DFT results

* CuCd2GaSe4 [I-42m], temperature: 300, grain: 20, mass of: Cd, mass: 65.4: Boltzmann equation in r2SCAN, with Cd's mass set to 65.4 κl,avg (300 K, BTE, r2SCAN, mass of one element modified) 3.92 W/m·K, r2SCAN Boltzmann-transport lattice thermal conductivity κl along the best-conducting direction at 300 K after mass substitution on one element 3.97 W/m·K, r2SCAN BTE phonon thermal conductivity κph in the direction of poorest heat conduction at 300 K, with one element assigned a different mass 3.82 W/m·K, κ_lat anisotropy ratio (max/min) at 300 K from the r2SCAN phonon BTE with mass substitution on a single element 1.04, orientationally averaged lattice thermal conductivity κl at 300 K with monoisotopic elements and mass substitution on one species (Peierls–Boltzmann equation, r2SCAN) 3.96 W/m·K, mean fractional linewidth ⟨Γ/ω⟩ at T = 300 K from the phonon BTE (r2SCAN, one element assigned a different mass) 2.24 %
* La2PtAgZn4 [Amm2]: PBEsol lowest ω_opt(Γ) (< 0 if imaginary) 67.09 cm-1, electron-phonon coupling constant λ 0.512, electron mean free path λ (300 K) 4.068 nm
* Sc2GeTe4 [C2/m], hydrogen interstitial: r2SCAN+rVV10 with HSE06 band edges (+1/−1) level relative to the valence band maximum 0.24 eV, (+1/−1) level's depth below the conduction band minimum 0.56 eV
* CuMnCr4Se8 [F-43m]: HSE06 calculated bandgap Eg for a single spin orientation 2.32 eV
* (105) Pt5Be4Cd surface [P4/mmm]: LDA surface energy 2.06 J m⁻²
* Be(OH)2 [P2_12_12_1], electron carriers: HSE06 + SOC Seebeck coefficient α for a doping density of 1e+18/cm³ at 300 K -413 μV K⁻¹, Seebeck coefficient α for a doping density of 1e+19/cm³ at 300 K -221 μV K⁻¹, Seebeck coefficient α for a doping density of 1e+20/cm³ at 300 K -73 μV K⁻¹
* chalcopyrite BeGeP2: r2SCAN + SOC (remark: The undoped crystal's own electrons and holes change the coefficient by 10 μV/K or more up to 10¹⁸ per cm³ at 900 K, and the second set's often at heavier doping and lower temperature too. Those values hang on the gap, and on giving electrons and holes the same relaxation time. r2SCAN usually makes a gap too narrow. HSE06 gives these bands a gap of 1.58 eV) 600 K conductivity-to-relaxation-time ratio (undoped) 0.00013 ×10¹⁸ per Ω m s, 900 K conductivity-to-relaxation-time ratio (undoped) 0.0098 ×10¹⁸ per Ω m s
* Ag2GaBO4 [I-4], substitutional strontium on the silver site, Wyckoff position 2a at (0, 0, 0), chemical potentials set by the host's decomposition phases: r2SCAN with HSE06 band edges (remark: further charges may be stable) defect formation energy at mid-gap 1.46 eV
* Tl3PaGe2Te6 [C2/m]: HSE06 calculated minimum direct band gap 1.41 eV, calculated E_gap with SO coupling 1.02 eV, calculated direct gap Eg,dir with spin-orbit coupling included 1.28 eV
* FeTa4S8 [P63/mmc]: r2SCAN Fermi-level DOS projected onto Fe 3d orbitals (per eV per Fe atom) 0.98, Fermi-level DOS projected onto Ta 5d orbitals (per eV per Ta atom) 0.68, Fermi-level DOS projected onto S 3p orbitals (per eV per S atom) 0.11
* NiPt [P2/m]: r2SCAN volume per atom 13.2 Å³/atom
* La3P2 [P-3m1]: r2SCAN+rVV10 volume-normalised absorption cross-section of a small spherical particle in water over 400–700 nm 13 μm²/μm³, volume-normalised absorption cross-section of a small spherical particle in water over 700–1350 nm 13 μm²/μm³
* RhIrGe2 [Pmn2_1]: r2SCAN mean Rh Bader volume 16.3 Å³, mean Ir Bader volume 18.8 Å³, mean Ge Bader volume 13.2 Å³
* Ca2PdPt4Ge3 [P-4m2]: r2SCAN R(450 nm) 46 %, R(550 nm) 54 %, R(633 nm) 58 %, R(650 nm) 58 %
* (11-2) CsNb(PO4)2 surface [C2/m], terminated by 2 O, with O beneath: r2SCAN surface energy 0.61 J m⁻²
* HfTi5C6 [C2/m]: r2SCAN shear elastic modulus 189 GPa, Young's modulus E 456 GPa
* BaSrYTaO6 [Pc]: HSE06 calculated minimum direct band gap 5.32 eV
* perovskite KMgF3: a hybrid's calculation of manganese's light (HSE06 ΔSCF on r2SCAN+U's structure, scaled to measurement) Mn²⁺ emission energy 2.104 eV
* trigonal Si3N4(10-10) with a cubic ZnS(110) overlayer: r2SCAN+rVV10 W_sep 1.54 J m⁻², minimum distance across the interface d_min 2.00 angstrom, interfacial dipole energy 0.684 eV
* Nd2Zr2O5S2 [I4/mmm]: r2SCAN electron effective mass for density of states calculations 1.3 m_0, effective density of states for electrons at T = 300 K 3.6e+19 cm^-3, CB1–CB2 separation 0.00 eV, effective mass of holes 0.71 m_0, density of states effective mass of holes 2.5 m_0, hole effective density of states (Nv) at 300 K 9.6e+19 cm^-3
* Cs6OTe2 [P-3m1]: PBEsol ΔEf -1.07 eV atom⁻¹
* Li5Zn2GaN4 [I-4]: r2SCAN ΔEf -0.51 eV atom⁻¹
* tetragonal Ru2Ge3, holes in the valence band: HSE06 + SOC maximum power factor divided by relaxation time at 300 K 2.5 ×10¹⁰ W/(m K² s), maximum power factor divided by relaxation time at 600 K 6.6 ×10¹⁰ W/(m K² s), maximum power factor divided by relaxation time at 900 K 11 ×10¹⁰ W/(m K² s)
* MnTa4C2S4 [P2/m]: r2SCAN density of states at the Fermi level 0.26 per eV per atom
* P-6m2 WN(10-10) on F-43m GaN(100): r2SCAN+rVV10 with HSE06 band edges (remark: this method failed a lab check: a barrier's change between two metals on one substrate) electron barrier height 1.28 eV, hole barrier height 1.73 eV
* Pt7Ni2 [P-31m], at 7.5 gigapascals: PBEsol+DMFT highest long-lived on-site d-electron moment in the paramagnetic (PM) phase 0.509 Bohr magnetons, max. d-shell μ_inst 1.058 Bohr magnetons, mass enhancement factor 1.543
* Sr2ZnHfSe5 [Cmc2_1]: r2SCAN+rVV10 E_above_hull 24 meV per atom, cohesion energy 4.60 eV atom⁻¹, ρ_calc 5.92 g/cc, ΔHf (incl. SOC) -1.735 eV atom⁻¹
* Ti8Ga4CN3 [P-3m1]: r2SCAN L* (CIELAB colour) 79, redness (a*) -5, CIELAB b* 4, metric chroma C*ab 7
* RbAgS3 [C2/c]: r2SCAN+rVV10 energy separation between the two highest valence bands 0.48 eV
* RbNd2CuS4 [Cmcm], T/K = 600: r2SCAN κ_lat (a axis) 1.5 W/m·K, LTC along the b-axis 0.92 W/m·K, phonon thermal conductivity parallel to c 1.0 W/m·K
* NaZnGaBr4 [P2_1/m]: HSE06 calculated minimum direct band gap 4.21 eV, calculated E_gap with SO coupling 3.96 eV
* LaNi2PtB [Imma]: r2SCAN single-crystal elastic constant C44 57.9 GPa, single-crystal elastic constant C55 64.5 GPa, single-crystal elastic constant C66 42.9 GPa